Computed values

Fr2ZrW3O12 (C2), F on O's site, site 4c at 0.13 0.33 0.06, in the growth that favours it most by r²SCAN with HSE06 band edges (remark: further charges may be stable) => formation energy at the VBM for charge state +1 -3.28 eV
C7H10CuF6NS2 (C2/c) by HSE06 => calculated E_gap 3.28 eV
K2PuHfO6 (Fm-3m) by r²SCAN shifted to the HSE06 gap => long-wavelength limit of the optical refractive index n∞ 2.17, electronic dielectric constant 4.69, refractive index at a wavelength of 589 nm 2.29, energy at which direct absorption first reaches 1 per micrometre 2.60 eV, calculated absorption onset relative to the band gap 0.43 eV, energy at which direct absorption first reaches 10 per micrometre 3.23 eV
Mg3Se2S (Immm), positive charge carriers (holes) by HSE06 with spin–orbit coupling => (PF/τ)_max (300 K) 12 ×10¹⁰ W/(m K² s), (PF/τ)_max (600 K) 32 ×10¹⁰ W/(m K² s), (PF/τ)_max (900 K) 58 ×10¹⁰ W/(m K² s)
cubic Sc2O3 (Ia-3), fluorine–nitrogen defect pair (FO–NO) by HSE06 => pairing energy (F_O[+1] + N_O[+2] → (F_O–N_O)[+3], energy released on pairing) -0.33 eV, pairing energy (F_O[+1] + N_O[+1] → (F_O–N_O)[+2], energy released on pairing) -0.09 eV, pairing energy (F_O[+1] + N_O[0] → (F_O–N_O)[+1], energy released on pairing) 0.10 eV, pairing energy (F_O[+1] + N_O[-1] → (F_O–N_O)[0], energy released on pairing) 0.34 eV, pairing energy (F_O[0] + N_O[-1] → (F_O–N_O)[-1], energy released on pairing) 0.05 eV, pairing energy (F_O[-1] + N_O[-1] → (F_O–N_O)[-2], energy released on pairing) -0.21 eV
MoPd4 (I4/m) by HSE06 => volume per atom 14.7 Å^3/atom
TlOsOCl4 (C2/m) by r²SCAN+rVV10 => absolute local spin moment on Os including SOC 0.68 Bohr magnetons
Mo2Ga4Al3 (C2/m) by r2SCAN => number of electrons in occupied 3p states per Al atom 1.9, occupied Al 3p band centre relative to EF -4.95 eV
Cu2FeSn3S8 (R-3m) by r²SCAN+U and PBEsol+U => strongest infrared line wavenumber 228 1/cm, IR intensity of the most intense mode 2268 km/mol, combined IR intensity of all vibrational modes 4027 km/mol, maximum polar-mode LO frequency ωLO 358 1/cm
AuS (C2/m) by r²SCAN+rVV10 => square root of the per-axis mean-square displacement (MSD) of Au at 298 K 0.119 angstrom, square root of the per-axis mean-square displacement (MSD) of S at 298 K 0.116 angstrom
Ca2NiCoN2 (Pmmm) by r2SCAN => magnetic moment per atom 0.00 Bohr magnetons per atom
monoclinic HfO2 (P21/c), Sr on Hf's site next to Ti on Hf's site by HSE06 (remark: the host may rearrange around Sr_Hf–Ti_Hf(0)) => metastable ε(0/-1) − Ev 1.54 eV, metastable Ec − ε(0/-1) 4.15 eV
MgAs4(101)/GaAs(100), coincidence cell 2 by r²SCAN+rVV10 => work of separation 1.32 J m⁻², shortest interatomic distance across the interface 2.42 angstrom, dipole potential step across the interface -0.486 eV
Sr2MnSbO6 (I4/m) by r²SCAN+U => energy above the hull (EAH) 0.0 meV/atom, density 5.95 g/cc, formation energy per atom including spin-orbit coupling -2.530 eV per atom
P21/c LaTaO4(100) on R-3c LaAlO3(10-14) by r²SCAN+rVV10 => work of separation 1.45 J m⁻², shortest interatomic distance across the interface 2.37 angstrom, dipole potential step across the interface -1.79 eV
Pd3Tl2SeS (R3m) by HSE06 => mean density of states in a window of roughly ±0.2 eV centred on EF 0.403 states/eV per atom, VRH shear modulus G 10.44 GPa, Hill-averaged Young's modulus 29.47 GPa, single-crystal elastic constant C11 73.86 GPa, single-crystal elastic constant C12 60.73 GPa, single-crystal elastic constant C13 39.12 GPa
Li4Ir2GaSi (P-4m2), 193Ir Mössbauer effect by r2SCAN => isomeric shift of iridium referred to Ir metal 0.88 mm/s
MnSiN2 (Pna21), at 300 K by r2SCAN => median mean free path of heat carriers 500 nm, median phonon group velocity (heat-carrying modes) 4.3 km s⁻¹, median heat-carrier lifetime 92 ps
Sc3AuN (Imma) by Boltzmann equation in r²SCAN (remark: without scattering by electrons; metallic, and in good metals electrons carry most of the heat; the lattice part leaves out scattering by electrons, so may be too high) => max/min LTC anisotropy at 300 K (DFT-r2SCAN + BTE) 1.10, r2SCAN BTE phonon thermal conductivity κph in the direction of poorest heat conduction at 300 K 4.78 W m-1 K-1, direction-averaged lattice contribution to the thermal conductivity at 300 K from Boltzmann transport theory at the r2SCAN level 5.08 W m-1 K-1, average lattice thermal conductivity at 300 K for a grain size of 20 nm (r2SCAN) 2.81 W m-1 K-1
SrNiPuO6 (C2/c), at 300 K by r²SCAN+U => lattice thermal conductivity along the a axis within a single 100 nm grain 3.8 W m-1 K-1, intragrain lattice thermal conductivity along b for a grain size of 100 nm 3.6 W m-1 K-1, κL ∥ c (within one 100 nm grain) 2.2 W m-1 K-1
NaCaLuF6 (P3) by DD-r²SCANH => calculated Eg (direct) 12.65 eV
ThCr2Si2-type BaCu2S2, -1.5% uniaxial strain along [110] by r2SCAN => cell parameter a 3.874 angstrom, length of lattice vector c 12.68 angstrom, density 5.737 g/cc, mean nearest-neighbour distance 2.558 angstrom, d_min(Ba–first shell) 3.237 angstrom, maximum first-shell bond length around barium 3.289 angstrom; vs experiment: unstrained BaCu2S2 (I4/mmm): a = 3.91 Å
Hf3V8Mn (P-4m2) by r2SCAN => max. atomic moment 3.77 Bohr magnetons, volume magnetization μ0M 0.21 T, Fermi-level spin polarization magnitude 42 %, energy advantage of parallel spin alignment over the best alternative arrangement 6 meV per magnetic atom
ZrSn2 (Fddd), dilute Al solute by r2SCAN (remark: it replaces Sn) => E_sol at the solubility limit 0.43 eV, volume change -5.6 Å³ per solute atom
pyrochlore Pt2In2O7 by r2SCAN => energy above the hull (EAH) 0.0 meV/atom, atomization energy per atom 4.57 eV per atom, density 9.74 g/cc, formation energy per atom including spin-orbit coupling -1.306 eV per atom
Y2Ru5InB2 (P4/mbm) by r2SCAN => D(EF) 0.84 per eV per atom
Ba2Sr3Ca2 (C2/m) by r2SCAN => modulus of the calcium nuclear quadrupole coupling e²Qq/h 0.179 MHz, Ca NQR frequency ν_NQR (highest line) 0.038 MHz
Co3Pd4Ni (Pmm2) by PBEsol+DMFT => largest paramagnetic-state d-shell local moment at long times 1.747 Bohr magnetons, maximum instantaneous local moment of a d shell 1.940 Bohr magnetons
β-BaVSi2O7 by r²SCAN+U (remark: has imaginary modes) => most negative vibrational frequency of the lattice -31 1/cm, max. phonon frequency 1172 1/cm, zone-center wavenumber νLO of the highest longitudinal mode 1172 1/cm
TcBr2 (C2/m) by r²SCAN+rVV10 => volume per atom 26.9 Å^3/atom
Th2Zn17-type Y2Co17 by r2SCAN (remark: In frozen waves, with the same functional and other k-points, the mode nearest to the one at 24 cm⁻¹ lies at 50, so that frequency is doubtful) => per cent change in a-axis length for a unit-cell volume change of 1 per cent 0.33, Δc/c0 in percent at a ΔV/V0 of 1% 0.35
C12H9FN2O (Cc) by r²SCAN+rVV10 => H–N nearest-neighbor distance 1.03 angstrom, C–H nearest-neighbor distance 1.08 angstrom, C–O nearest-neighbor distance 1.23 angstrom, C–N nearest-neighbor distance 1.34 angstrom, C–F nearest-neighbor distance 1.35 angstrom, minimum C–C interatomic distance 1.38 angstrom